Simulation summary

tau-manganese aluminum in #123, -0.8% biaxial strain in the (110) plane
functional: DFT (r2SCAN)
density of states within about 0.2 eV of the Fermi level: 0.505 states/eV per atom
mean Fermi velocity: 5.398 10⁵ m/s
spin polarisation near the Fermi level: -44.87 %
largest spin moment on one atom: 2.851 μB
energy relative to the unstrained cell: 1.001 meV/atom
mean in-plane stress, positive in tension: -1.567 GPa
experiment: unstrained MnAl (τ, P4/mmm): ordered moment 1.94 μB (for Mn)

PuMgI6 in #162
functional: r²SCAN+rVV10
sizes of spin moments (with spin-orbit coupling, Pu): 4.10 μB

Ta8Hf4Sb3As in #8
functional: DFT (r2SCAN)
formation energy: -0.37 eV/atom

Ga2PtMgBa in #44
functional: DFT (r2SCAN)
width of hyperbolic range: 0.00 eV
mean interband ε2 from 800 to 2500 nm: 37

Ge3Te4 in #166
functional: G₀W₀@r²SCAN
lifetime of electrons at 2 eV by G0W0: 15.5 fs
inelastic mean free path of electrons at 2 eV by G0W0: 7.3 nm
inelastic mean free path of electrons at 5 eV by G0W0: 1.6 nm
lifetime of holes at 2 eV by G0W0: 5.1 fs
inelastic mean free path of holes at 2 eV by G0W0: 3.2 nm

Ba24LaO25 in I4/m
functional: SCAN
volume: 21.0 Å³/atom

Nb2WGe2Si4 in #12, +1% uniaxial strain along [001]
functional: DFT (r2SCAN)
volume: 14.8 Å³/atom

MgMnSe2 in P-4m2
functional: r²SCAN+rVV10
highest phonon frequency: 336 cm-1
highest longitudinal phonon frequency at gamma: 333 cm-1
mean phonon frequency: 173 cm-1
Debye temperature of the mean phonon frequency: 332 K
widest phonon gap: 33 cm-1
zero point energy: 32.2 meV/atom

SrCeGe2O7 in C2
functional: DFT (r2SCAN)
electrons per atom (filled shells, Ge 4p): 1.0
band centre from the valence band top (filled shells, Ge 4p): -3.26 eV
electrons per atom (filled shells, O 2p): 4.9
band centre from the valence band top (filled shells, O 2p): -1.55 eV

VBiCa2O6 in #36, Mo at the vanadium position
functional: r²SCAN with HSE06 band edges
emission width at 300 K (hole capture at charge 0): 0.73 eV

aluminium tantalate (AlTaO4) in #12, at 300 K
functional: DFT (r2SCAN)
lattice thermal conductivity: 18 W/(m K)
isotopically pure lattice thermal conductivity: 18 W/(m K)
lattice thermal conductivity in 100 nm grains: 8.4 W/(m K)
lattice thermal diffusivity: 7.2 mm²/s
isochoric heat capacity: 2.47 MJ/(m³ K)
heat capacity weighted anharmonic linewidth percent of frequency: 1.3
experiment: thermal conductivity 3.9 W/(m K) (polycrystal, 94.5% dense, 298 K, laser flash with DSC heat capacity)

Bi6IrRh in #2
functional: r²SCAN+rVV10
volume: 27.0 Å³/atom